The ionization energy is 5.47 eV for praseodymium, 7.29 eV for bismuth, 17.42 eV for fluorine, 5.38 eV for actinium, 8.44 eV for osmium and 10.49 eV for phosphorus.